Experimental results

composition	volume of the conventional unit cell (measured) [Å³]
TbVO4 (I41/amd, 24 atoms per cell, diffraction)	326
TmMnGe (P-62m, 9 atoms per cell, diffraction)	171.1
RbAgSe4 (P212121, 24 atoms per cell, diffraction)	696.7
Sb2S3 (Pnma, Z = 4, diffraction)	483.2
CeAlGe (I41md, Z = 4, 295 K, powder X-ray diffraction)	269.3
C10H9N3 (P-1, 44 atoms per cell, 200 K, diffraction)	457.6
C6H2O6N3Cl (P21/c, Z = 4, diffraction)	927.3
Pb (fcc, Fm-3m, 4 atoms per cell, 298 K)	119.8
K2CoH12S2O14 (P21/c, Z = 2, diffraction)	658.1